- Pb3GeO5 (No. 4): r²SCANh calculated VBM–CBM gap 3.38 eV
- VMnAl2 (No. 216): DFT-LDA calculated VBM–CBM gap 0.26 eV
- ordered Sn0.25Ge0.75Te (No. 47): HSE06 hybrid DFT calculated VBM–CBM gap 0.00 eV
- rock-salt MgS (Fm-3m): DD-r²SCANH calculated VBM–CBM gap 4.73 eV
- Fr2KLaF6 (Fm-3m): r2SCAN meta-GGA calculated VBM–CBM gap 6.63 eV
- CuNb2S5O (No. 1), +3% uniaxial strain along [010]: HSE06 hybrid DFT calculated VBM–CBM gap 0.00 eV
- OsGaAl (No. 107): HSE06 hybrid DFT calculated VBM–CBM gap 0.78 eV
- HgPt17S36 (P-3m1): HSE06+D3 calculated VBM–CBM gap 0.00 eV
- SrCeP2 (R-3m): r²SCAN+rVV10 calculated VBM–CBM gap 0.85 eV
- RbNaIrF6 (No. 149): HISS calculated VBM–CBM gap 3.35 eV
- NiP3O9 (No. 2): HSE06 hybrid DFT calculated VBM–CBM gap 1.44 eV
- KHg4Bi2As (No. 123): DFT (PBEsol) calculated VBM–CBM gap 0.00 eV
- Cu5Cr2O10 (No. 2): HSE06 hybrid DFT calculated VBM–CBM gap 1.54 eV
- Sc4CO (No. 74): r2SCAN meta-GGA calculated VBM–CBM gap 0.00 eV
- MgCdZn5O7 (No. 160), at 10 GPa: HSE06 hybrid DFT calculated VBM–CBM gap 2.01 eV
- V2MoAl (No. 40): DFT-LDA calculated VBM–CBM gap 0.00 eV
- Cs2ZnSn3Se8 (No. 19): rVV10 calculated VBM–CBM gap 0.78 eV; vs measured: band gap 2.12 eV (orthorhombic)
- Ti4O2PSe (No. 187), on the lattice of Ti4C2PSe: HSE06 hybrid DFT calculated VBM–CBM gap 0.00 eV
- Ba2Eu(AsO4)2 (No. 166): HSE06 hybrid DFT calculated VBM–CBM gap 2.60 eV
- CrCo3 (No. 221), on the lattice of CrPd3: HSE06 hybrid DFT calculated VBM–CBM gap 0.00 eV
- In6P2AsSb3 (P3m1): r²SCAN+D3(BJ) calculated VBM–CBM gap 0.00 eV
- GaSH (No. 38), on the lattice of GaSF: HSE06+D3 calculated VBM–CBM gap 3.09 eV
- Cs3TaSe2Po2 (Fmm2): mTASK calculated VBM–CBM gap 2.76 eV
- In5P2AsSb2 (No. 119): HSE06 hybrid DFT calculated VBM–CBM gap 0.37 eV
- Ag2Ni3(HPO4)(PO4)2 (Ima2): HSE06 hybrid DFT calculated VBM–CBM gap 3.68 eV
- Ba3Y2Cu2PtO10 (No. 12): r²SCAN+U calculated VBM–CBM gap 1.82 eV
- silver telluride (Ag2Te) (No. 19): HSE06 hybrid DFT calculated VBM–CBM gap 0.00 eV; vs measured: Ag2Te (P21/c): band gap 0.02 eV
- RbKTl2Br4 (P2/m): HSE06 hybrid DFT calculated VBM–CBM gap 4.07 eV
- ordered WGe0.5Si1.5(010) slab (No. 11), 9.1 Å film: HSE03+SOC calculated VBM–CBM gap 0.00 eV
- Na3CuCl4 (No. 121): HSE06 hybrid DFT calculated VBM–CBM gap 3.69 eV
- PtAuSb4 (No. 14): r2SCAN meta-GGA calculated VBM–CBM gap 0.00 eV
- cesium nickel chloride (CsNiCl3) (No. 194): HSE06 hybrid DFT calculated VBM–CBM gap 4.47 eV; vs measured: optical gap 3.51 eV (powder, diffuse reflectance)